HSE06 run on Sc4Ga3Ge (Pmm2, no. 25), Li dopant on a Ga site (site 1 of 3), substitution level 1/12 finished: electronic DOS in a window of about ±0.4 eV centered on the Fermi energy = 0.586 states/eV per atom
r2SCAN-L run on HfTi2N2 (C2/m, no. 12) finished: electronic DOS in a window of about ±0.4 eV centered on the Fermi energy = 0.406 states/eV per atom
HISS run on IrCo2Ga (F-43m, no. 216) finished: electronic DOS in a window of about ±0.4 eV centered on the Fermi energy = 0.320 states/eV per atom, spin polarization ratio near the Fermi energy = -33.03 %, largest on-site spin moment = 2.162 Bohr magnetons
r2SCAN+SOC run on Hf2ZrAl (P4/mmm), neutral Zr vacancy, 32-atom cell finished: electronic DOS in a window of about ±0.4 eV centered on the Fermi energy = 0.821 states/eV per atom
AM05 run on CaPdSn (P2_1/c, no. 14) finished: electronic DOS in a window of about ±0.4 eV centered on the Fermi energy = 0.419 states/eV per atom
v2-sregTM run on orthorhombic MnAl6 finished: electronic DOS in a window of about ±0.4 eV centered on the Fermi energy = 0.336 states/eV per atom
LDA run on RhNiZn2 (I4/mmm) finished: electronic DOS in a window of about ±0.4 eV centered on the Fermi energy = 0.445 states/eV per atom
r2SCAN run on Sr4Mg2In6Al7Cd (Amm2, no. 38), intermediate pair finished: electronic DOS in a window of about ±0.4 eV centered on the Fermi energy = 0.252 states/eV per atom
HSE06 run on Ba3NbFe2S9 (P-3m1) finished: electronic DOS in a window of about ±0.4 eV centered on the Fermi energy = 0.279 states/eV per atom, spin polarization ratio near the Fermi energy = -4.83 %, largest on-site spin moment = 3.976 Bohr magnetons
r2SCAN run on Ag2ZnCdInGa (Pm, no. 6), superlattice with a 2 + 2 repeat (remark: doubtful: the cells may differ in a second way, such as a distortion that only some of them made, so their differences needn't come from the stated change) finished: electronic DOS in a window of about ±0.4 eV centered on the Fermi energy = 0.244 states/eV per atom
PBEsol run on PuB2C (R-3m, no. 166), (10-10)-plane biaxial strain: +4.5% finished: electronic DOS in a window of about ±0.4 eV centered on the Fermi energy = 1.409 states/eV per atom, spin polarization ratio near the Fermi energy = 81.07 %, largest on-site spin moment = 4.423 Bohr magnetons, ⟨σ_∥⟩ (tension positive) = 14.14 GPa
r2SCAN run on hP12-WB2 (P6_3/mmc, no. 194), Bi dopant on a W site, 25% Bi doping finished: electronic DOS in a window of about ±0.4 eV centered on the Fermi energy = 0.224 states/eV per atom
r2SCAN+SOC run on Ba2AgB2O6 (C2/m, no. 12), Ge dopant on a B site, substitution level 1/6 (remark: doubtful: the average over energy may be far from the value at the Fermi level itself, and can even change the other way) finished: electronic DOS in a window of about ±0.4 eV centered on the Fermi energy = 0.127 states/eV per atom
PBEsol run on Ti2TaMoNb2C6 (C2, no. 5), (001)-plane biaxial strain: -1.5% finished: electronic DOS in a window of about ±0.4 eV centered on the Fermi energy = 0.335 states/eV per atom, strain energy E_s = 9.537 meV/atom, ⟨σ_∥⟩ (tension positive) = -9.897 GPa
LDA run on Ni3C (P6_322, no. 182) finished: electronic DOS in a window of about ±0.4 eV centered on the Fermi energy = 0.688 states/eV per atom
r2SCAN run on Hf2Mo4CN5 (C2, no. 5) finished: electronic DOS in a window of about ±0.4 eV centered on the Fermi energy = 0.357 states/eV per atom
LDA run on Li2CuBiS4 (I-42m, no. 121) finished: electronic DOS in a window of about ±0.4 eV centered on the Fermi energy = 0.389 states/eV per atom
HSE06 run on Ti5MoCo4 (P4/mmm, no. 123), neutral missing Ti atom (site 1 of 3), 40-atom supercell finished: electronic DOS in a window of about ±0.4 eV centered on the Fermi energy = 0.623 states/eV per atom
PBEsol run on Y5Si3 (P63/mcm), Pb substituting for Si, 1 in 12 finished: electronic DOS in a window of about ±0.4 eV centered on the Fermi energy = 0.683 states/eV per atom
BEEF-vdW run on La8Bi3Te4Se (R-3m, no. 166) finished: electronic DOS in a window of about ±0.4 eV centered on the Fermi energy = 0.720 states/eV per atom
r2SCAN run on NiCuS4, P substituting for S (site 2 of 2) in a sheet, 1 in 24 finished: electronic DOS in a window of about ±0.4 eV centered on the Fermi energy = 0.353 states/eV per atom
PBEsol run on ordered InSb0.5As0.5 (P-6m2, no. 187) finished: electronic DOS in a window of about ±0.4 eV centered on the Fermi energy = 0.446 states/eV per atom
PBEsol run on ZrNbRu2 (P4/mmm), neutral Ru-on-Zr antisite, 32-atom cell finished: electronic DOS in a window of about ±0.4 eV centered on the Fermi energy = 0.727 states/eV per atom
rVV10 run on FePt3 (P4/mmm, no. 123) finished: electronic DOS in a window of about ±0.4 eV centered on the Fermi energy = 1.067 states/eV per atom, largest on-site spin moment = 3.263 Bohr magnetons [experiment: FePt3 (Pm-3m): ordered moment = 3.3 μB (for Fe, neutron diffraction)]